Calculated properties

Calculations on rock-salt strontium monosulfide with r2SCAN+rVV10 yield a calculated smallest direct band-gap energy E_g,dir of 3.33 eV. In experiments on SrS (Fm-3m), the smallest direct gap is 4.83 eV (NaCl type, single crystal, 2 K, direct gap at X point).

With DFT (PBEsol), we obtain for AlBNSb in R3m, #160 an atomic volume of 14.4 A^3/atom.

Calculations on the hafnium zirconium tungsten carbide HfZrW2C2 in P3m1, #156 (1 + 1 superlattice) with r2SCAN meta-GGA (remark: doubtful: it includes the strain energy of another functional's geometry) yield an E_form of -0.45 eV atom⁻¹.

With r2SCAN meta-GGA, we obtain for the lead mercury tungsten oxide Pb2HgWO6 in C2, #5 (species: H2) an energy release (−ΔE) on reactive uptake of H2 of 2.32 eV per molecule and a relative mass taken up as H2 in the first step of 0.23 %.

With DFT (PBE), we obtain for intermetallic Dy5Pd2Bi in I4/mcm, #140 an atomic volume of 26.3 A^3/atom.

With DFT (PBEsol), we obtain for the scandium gold silicide ScAuSi in F-43m, #216 a lowest zone-center optical phonon frequency (negative if imaginary) of 220.1 1/cm, an isotropic average of the lattice thermal conductivity tensor at 300 K of 13.27 W/mK and a lattice thermal conductivity (κ_xx + κ_yy + κ_zz)/3 at 300 K with one isotope per element of 13.37 W/mK.

With r2SCAN meta-GGA, we obtain for LiCaMg in Cmcm a mass density of 1.41 g/cc, an E_compound − E_competing phases of -3 meV atom⁻¹, an atomization energy per atom of 1.87 eV atom⁻¹ and a D(E_F) of 0.60 per eV per atom.

With DFT (PBEsol), we obtain for the titanium cadmium phosphide Ti2CdP2 in P4mm, #99 (at 10 GPa) a cell length a of 3.947 Å, a c of 5.837 Å, a mass density of 4.932 g/cc and a mean distance to the closest neighbouring atom of 2.396 Å.

Calculations on Co4Ga3Ge in R3 with r2SCAN meta-GGA yield an atomic volume of 12.2 A^3/atom.

Calculations on the cesium gadolinium indium oxide Cs2GdInO4 in P21, #4 with r2SCAN meta-GGA (remark: the magnetic order is undecided) yield a net magnetization of 0.88 μB/atom.

With r2SCAN meta-GGA, we obtain for NH4In2Br3 in P2, #3 a mass density of 4.11 g/cc, an E_compound − E_competing phases of 22 meV atom⁻¹ and an atomization energy per atom of 2.92 eV atom⁻¹.

With r2SCAN meta-GGA, we obtain for LiCuSn in P63/mmc a r2SCAN electron-phonon resistivity at 300 K in the lowest-resistivity direction of 13.25 μΩ·cm, a resistivity ratio of the least conductive to the most conductive direction at the r2SCAN level of 1.25, a phonon contribution to the resistivity at 77 K (Ziman formula, r2SCAN meta-GGA) of 3.27 μΩ·cm, a phonon-limited temperature coefficient of resistivity α (r2SCAN, 300 K) of 0.347 % per K, a Drude momentum relaxation time at T = 300 K calculated with r²SCAN of 7.5 fs and a plasma energy ħω_p (r2SCAN) of 6.54 eV.

With r2SCAN meta-GGA, we obtain for intermetallic Cs2Rh3Hg2Pb5 in P-62m, #189 an E_form of -0.23 eV atom⁻¹.

Calculations on lithium aluminium oxide in R-3m, #166 (on the lattice of LiRhO2) with DFT (PBEsol) (remark: without LO-TO splitting) yield a highest-frequency Γ mode without LO–TO splitting of 614 1/cm.

With PET-OMat-S (machine-learned potential), we obtain for B2 ruthenium monoaluminide (-1.5% biaxial strain in the (111) plane) an atomic volume of 13.3 A^3/atom. As measured, unstrained RuAl (Pm-3m) has a volume of 13.39 Å³/atom (diffraction).

With r2SCAN+rVV10, we obtain for thorium tritelluride in Cmcm, #63 an atomic volume of 31.9 A^3/atom.

Calculations on intermetallic MnOs3 in P63/mmc, #194 with r2SCAN meta-GGA yield an atomic volume of 13.9 A^3/atom.

Calculations on ZrCuSn2 in P4/nmm with phonons alone in r2SCAN, at 300 K yield an electron mean free path λ (300 K) of 5.8 nm.

Calculations on Cs2LiVO4 in Cmc21 with HSE06, on the structure from r2SCAN+rVV10 yield a high-frequency dielectric constant (HSE06) of 2.92.

Calculations on FeO in P21/c with r2SCAN+U yield a degree of spin polarisation of a current flowing in the best direction of 0.0 %, a maximal altermagnetic spin-splitting energy of 0.00 eV, a mean altermagnetic spin-splitting energy ⟨ΔE⟩ of 0.000 eV and an energy of the lowest non-altermagnetic order relative to the lowest altermagnetic order of -2.5 meV per magnetic atom.

With PBEsol+DMFT at 600 K, paramagnetic, we obtain for rhombohedral perovskite lanthanum orthochromite (double counting: following, kelvin: 600) a DMFT band gap in the paramagnetic phase of 2.6 eV, a max. long-lived local moment m_z (DMFT, PM phase) of 2.9 Bohr magnetons and a largest equal-time local moment ⟨m_z²⟩^(1/2) from dynamical mean-field theory (DMFT) of 3.02 Bohr magnetons. When LaCrO3 (Pnma) is measured, the band gap is 3.21 eV (powder).

Calculations on ordered Sn0.25Si0.75C in R3m, #160 with SevenNet-0 (machine-learned potential) yield a Voigt–Reuss–Hill shear modulus of 16.83 GPa, an aggregate Young's modulus Y (VRH) of 44.73 GPa, an elastic modulus C11 of 132.9 GPa, an elastic modulus C12 of 45.79 GPa, an elastic modulus C13 of 2.56 GPa and an elastic modulus C33 of 65.39 GPa.

Calculations on 2H-carborundum (+1.5% biaxial strain in the (10-10) plane) with HSE06@PBE yield a calculated E_gap of 3.10 eV. Experiment gives unstrained SiC (2H, P63mc) a band gap of 3.3 eV (indirect).

With r2SCAN meta-GGA, we obtain for BaSrSn2P2 in P4mm a net magnetization of 0.00 μB/atom.